{"formula": "MoN2", "sg": "P6_3/mmc", "xc": "r2SCAN+SOC", "remark": "The undoped crystal's own electrons and holes change the coefficient by 10 μV/K or more up to 10¹⁸ per cm³ at 900 K, and the second set's often at heavier doping and lower temperature too. Those values hang on the gap, and on giving electrons and holes the same relaxation time. r2SCAN usually makes a gap too narrow. HSE06 gives these bands a gap of 1.50 eV", "Seebeck coefficient α at 600 K without doping [μV K⁻¹]": 394, "Seebeck coefficient α at 900 K without doping [μV K⁻¹]": 231}
{"formula": "Ir3Ge7", "sg": "Im-3m", "xc": "r2SCAN meta-GGA", "total magnetic moment per atom [Bohr magnetons per atom]": 0.00}
{"formula": "a-CoB (atomic ratio Co:B = 82:18)", "xc": "r2SCAN meta-GGA", "remark": "a learned potential made the glass; this method failed its lab check", "κ_L(300 K) [W/m·K]": 0.93}
{"formula": "ordered CoGa0.8Al0.2(110) slab", "sg": "P4/mmm", "case": "d_slab = 8.0 Å", "xc": "HSEsol", "work function φ [eV]": 4.88}
{"formula": "Pt5TlP", "sg": "P4/mmm", "xc": "r2SCAN meta-GGA", "bulk modulus B_0 [GPa]": 212}
{"formula": "MgHf2Ir2", "sg": "P4/mbm", "xc": "r2SCAN meta-GGA", "λ_dip (reflectance) [nm]": 570, "R_min at the reflectivity dip [%]": 43}
{"formula": "InAlAs2(110) contacted by YZn3", "xc": "r2SCAN meta-GGA", "specific interfacial energy [J m-2]": 0.18}
{"formula": "La2TiO5(001) (Pnma)/Ga2AsP(100) (P-4m2) [zincblende (110)] heterostructure", "xc": "r2SCAN+rVV10 with HSE06 band edges", "valence-band offset (film minus the substrate) [eV]": -2.96, "conduction-band offset (film minus the substrate) [eV]": 0.370}
{"formula": "NaAgRe2O8", "sg": "C2/m", "xc": "r2SCAN+rVV10 shifted to the HSE06 gap", "photon energy hν at the 1 per micron onset of direct absorption [eV]": 4.16, "calculated absorption onset energy minus bandgap [eV]": 0.17, "photon energy hν at the 10 per micron onset of direct absorption [eV]": 4.30, "direct-transition absorption coefficient α(589 nm) [per μm]": 0.00, "η_max of an ideal 0.5 μm thick solar cell (direct transitions only) [%]": 0.0}
{"formula": "Pb2DyUS6", "sg": "R3", "xc": "HSE06 hybrid DFT", "remark": "4f levels left out", "calculated minimum vertical gap between the valence and conduction bands [eV]": 2.35}
{"formula": "Mg3Ir4Sn", "sg": "Pmmm", "xc": "r2SCAN meta-GGA", "volumetric mass density [g cm⁻³]": 13.09, "decomposition energy ΔE_d (compound minus competing phases) [meV per atom]": 48, "atomisation energy per atom [eV per atom]": 4.97, "DOS at the Fermi level [per eV per atom]": 0.28}
{"formula": "cubic BN", "case": "complex of a carbon atom occupying a nitrogen lattice site and a vacant nitrogen site", "xc": "HSE06 hybrid DFT", "remark": "C_N–v_N can rearrange into a lower defect; v_N can rearrange into a lower defect", "pair binding energy for Fermi energy at the valence band edge (positive if bound) [eV]": 1.09, "pair binding energy for Fermi energy at mid-gap (positive if bound) [eV]": 0.95, "pair binding energy for Fermi energy at the conduction band edge (positive if bound) [eV]": -0.30, "pair binding energy for neutral defects (positive if bound) [eV]": 4.60}
{"formula": "ordered Mg0.25Hg0.5Cd0.25Ge0.5Si0.5P2", "sg": "P-4", "xc": "r2SCAN meta-GGA", "hydrogenic donor binding energy [meV]": 15.4, "effective donor Bohr radius a_D [Å]": 32.9, "static dielectric constant for point-charge screening": 14.0}
{"formula": "Sm2Rh3Ge", "sg": "R-3m", "xc": "r2SCAN meta-GGA", "electronic density of states at the Fermi level N(E_F) [per eV per atom]": 0.52}
{"formula": "Os(0001) (P6_3/mmc)/Sb2Se3(100) (Pnma) Schottky contact", "xc": "r2SCAN+rVV10 with HSE06 band edges", "remark": "this method failed a lab check: a barrier's change between two metals on one substrate", "n-SBH [eV]": 0.730, "p-SBH [eV]": 0.611}
{"formula": "Ba6IrPtAg2", "sg": "R3", "xc": "r2SCAN meta-GGA", "N(E_F) with SOC [per eV per atom]": 0.72}
{"formula": "ZrRuTe", "sg": "F-43m", "xc": "evGW0 from r2SCAN", "minimum vertical QP gap in eigenvalue-only self-consistent GW with fixed W (evGW0) [eV]": 1.56}
{"formula": "BiTaO4", "sg": "P2/c", "xc": "GW (G0W0 from r2SCAN)", "calculated band gap E_g [eV]": 3.84, "observed": "BiTaO4 (P-1): band gap 3.06 eV (powder, UV-vis diffuse reflectance)"}
{"formula": "MgNi2O3", "sg": "Immm", "xc": "r2SCAN+U", "DOS effective mass m_d* of the conduction band [m₀]": 4.1, "conduction band effective density of states N_c at 300 K [cm⁻³]": 2.1e+20, "spacing of the two lowest conduction bands in the spin channel of the CBM [eV]": 0.14, "effective mass of holes [m₀]": 1.8, "hole DOS mass m_dh [m₀]": 3.3, "hole effective density of states (Nv) at 300 K [cm⁻³]": 1.5e+20}
{"formula": "CrAu8Ag2", "sg": "P-1", "case": "(100) surface, 9.8 Å film", "xc": "HISS", "remark": "not the ground state", "mean density of states in a window of roughly ±0.2 eV centred on E_F [states/eV per atom]": 0.270, "spin polarisation near the Fermi level [%]": -2.06, "largest on-site spin moment [Bohr magnetons]": 4.164}
{"formula": "YScO2S", "sg": "P4mm", "case": "at a temperature of 600 K", "xc": "r2SCAN meta-GGA", "50% thermal conductivity accumulation frequency at 100 nm grain size [cm^-1]": 93, "90% thermal conductivity accumulation frequency at 100 nm grain size [cm^-1]": 381}
{"formula": "CsReF8", "sg": "P4/nmm", "case": "electrons", "xc": "r2SCAN+SOC", "remark": "The electrons are so heavy that they may hop rather than move in bands, which the calculation assumes", "900 K Seebeck coefficient when doped to 1e+18 carriers per cubic centimeter [μV K⁻¹]": -812, "900 K Seebeck coefficient when doped to 1e+19 carriers per cubic centimeter [μV K⁻¹]": -613, "900 K Seebeck coefficient when doped to 1e+20 carriers per cubic centimeter [μV K⁻¹]": -414, "900 K Seebeck coefficient when doped to 1e+21 carriers per cubic centimeter [μV K⁻¹]": -209}
{"formula": "SrCu5P3", "sg": "Cmcm", "xc": "r2SCAN meta-GGA", "λ_dip (reflectance) [nm]": 670, "R_min at the reflectivity dip [%]": 33}
{"formula": "WC-type MoP", "case": "shear strain of +0.75% between the [11-20] and [1-100] directions", "xc": "WC", "mean density of states in a window of roughly ±0.2 eV centred on E_F [states/eV per atom]": 0.408, "Fermi-surface average of v_F [10⁵ m/s]": 6.003}